Compound  Space group  Theory  Atomic volume [A^3/atom]  expt.
NaBa3NbO6  R-3c  r²SCAN  16.6  -
InBiO4  Cmmm  GGA-PBEsol  13.4  -
NbAl  P21/m  PET-OMAD-S (machine-learned potential)  16.4  -
Mg14CrAl  Amm2  r²SCAN  21.5  -
SmTiGe  I4/mmm  r²SCAN  22.1  volume = 21.49 Å³/atom (diffraction)
Rb2W2O7  P21/c  r²SCAN  15.5  -
LaIr2Sn2  P4/nmm  r²SCAN  21.9  -
Ta3Ge  I-4  r²SCAN  17.3  -